Calculated properties

When Pb3ZnSe3Te (R3m, No. 160) (at the lattice parameters of Pb3CdSe3Te) is calculated with r²SCAN (remark: without LO-TO splitting), the highest zone-center phonon is 149 cm-1.

We ran r²SCAN on GaHfSbO6 (P42nm, No. 102) (remark: without LO-TO splitting) and found that its highest zone-center phonon is 810 cm-1.

We ran HSE06 on Mg4IrCu (I422, No. 97) (at 7.5 gigapascals) (remark: without LO-TO splitting) and found that its highest zone-center phonon is 340 cm-1.

We ran PBEsol on RbKNaAgF6 (F-43m, No. 216) (remark: without LO-TO splitting) and found that its highest zone-center phonon is 470 cm-1.

We ran r²SCAN on CuAlGeS4 (I-4) (remark: without LO-TO splitting) and found that its highest zone-center phonon is 444 cm-1.

We ran PBEsol on Hf3ZrN2S2 (P3m1) (remark: without LO-TO splitting) and found that its highest zone-center phonon is 555 cm-1.

We ran r²SCAN on TaNb3Mo4 (Pmmm, No. 47) (remark: without LO-TO splitting) and found that its highest zone-center phonon is 254 cm-1.

We ran PET-OMat-S (machine-learned potential) on Cd5HgS4Te2 (P3m1) (remark: without LO-TO splitting) and found that its highest zone-center phonon is 273 cm-1.

When Zn5Pb (R32, No. 155) is calculated with SevenNet-0 (machine-learned potential) (remark: without LO-TO splitting), the highest zone-center phonon is 159 cm-1.

When MgGeO3 (Pbca, No. 61) ((001) biaxial strain, ε = -1.5%) is calculated with PET-OMAD-S (machine-learned potential) (remark: without LO-TO splitting), the highest zone-center phonon is 898 cm-1. Experimentally, unstrained MgGeO3 (Pbca) has a highest zone-centre phonon of 903 cm⁻¹ (powder, micro-Raman spectroscopy).

We ran MACE-MPA-0 (machine-learned potential) on PbZn3STe3 (R3m, No. 160) (at the lattice parameters of HgZn3STe3) (remark: without LO-TO splitting) and found that its highest zone-center phonon is 288 cm-1.

We ran PBEsol on Ba2HfS4 (I4/mmm) (remark: without LO-TO splitting) and found that its highest zone-center phonon is 372 cm-1.

When CaAg3Si2 (Cmmm) is calculated with PET-OMAD-S (machine-learned potential) (remark: without LO-TO splitting), the highest zone-center phonon is 318 cm-1.

When Ti2WAl5 (Pmm2, No. 25) is calculated with HSE06 (remark: without LO-TO splitting), the highest zone-center phonon is 369 cm-1.

When Ni2Ag5 (C2/m, No. 12) is calculated with PET-OMat-S (machine-learned potential) (remark: without LO-TO splitting), the highest zone-center phonon is 185 cm-1.

We ran r²SCAN on NbS (I41md) (remark: without LO-TO splitting) and found that its highest zone-center phonon is 378 cm-1.

We ran HSE06 on SrAu5 (P6/mmm, No. 191) (at the lattice parameters of SrPt5) (remark: without LO-TO splitting) and found that its highest zone-center phonon is 234 cm-1.

When Y2RuNiZn (Imm2) (+2% biaxial strain in the (001) plane) is calculated with MACE-MPA-0 (machine-learned potential) (remark: without LO-TO splitting), the highest zone-center phonon is 186 cm-1.

When Ga2Al3P3As2 (Imm2, No. 44) (at 2 gigapascals) is calculated with PBEsol (remark: without LO-TO splitting), the highest zone-center phonon is 441 cm-1.

We ran MACE-MPA-0 (machine-learned potential) on Fe5Si (P-3m1, No. 164) (remark: without LO-TO splitting) and found that its highest zone-center phonon is 303 cm-1.

When WMoSi2C4 (P3m1, No. 156) is calculated with r²SCAN (remark: without LO-TO splitting), the highest zone-center phonon is 821 cm-1.

When MgCr2Ge4O12 (C2, No. 5) is calculated with r2SCAN+U (remark: without LO-TO splitting), the highest zone-center phonon is 928 cm-1.

When Ca2Bi2O5 (P21/c, No. 14) is calculated with r²SCAN (remark: has imaginary modes; without LO-TO splitting), the highest zone-center phonon is 609 cm-1.

We ran HSE06 on NbMnFe (Imma, No. 74) (remark: without LO-TO splitting) and found that its highest zone-center phonon is 332 cm-1.